DFT results

compound & symmetry & system & expt. & theory & remark & atomic volume [Å^3/atom] \\
\hline
Cu2 Ta1 & I4/mmm & - & - & SG4 & - & 14 \\
At3 Cs1 Ti1 & P6_3/mmc & - & - & r²SCAN+rVV10 & - & 42 \\
C12H8CuIN2 & P-1 & - & volume = 11.80 Å³/atom (293 K, diffraction) & r²SCAN+rVV10 & - & 11 \\
Co1 Cu1 In4 Sc2 & Amm2 & - & - & r2SCAN & - & 19 \\
Cl4 Cr1 Rb2 & I4/mmm & - & volume = 29.78 Å³/atom (diffraction) & HSE06 & - & 30 \\
Cu2 O6 Si1 Sn1 & Pmm2 & - & - & HSE06 & not the ground state & 13 \\
Hg2Pb5S4Se3 & R3m & - & - & HSE06 & - & 26 \\
As4 Ca3 Pd2 Rh2 & P-3m1 & - & - & r2SCAN & - & 21 \\
Ge1 O8 Pb3 & R-3 & - & - & r2SCAN & - & 12 \\
Al1 Fe2 & I4/mmm & - & - & r2SCAN & - & 12 \\
Al24 Pt9 Sc4 & P-1 & - & - & r2SCAN & - & 16 \\
Cd1 Pb4 Se4 Te1 & I4/m & - & - & LDA & - & 27 \\
Nb4Rh4Sn3Sb & P-43m & -0.5% biaxial strain in the (111) plane & - & HSE06 & - & 19 \\
La3SiN3Se2 & R-3 & - & - & r2SCAN & - & 21 \\
S1 Se2 Sr3 & Immm & - & - & WC & - & 29 \\
In3 N1 P2 & P3m1 & -1.6% (0001) biaxial strain & - & SevenNet-l3i5 (machine-learned potential) & - & 22 \\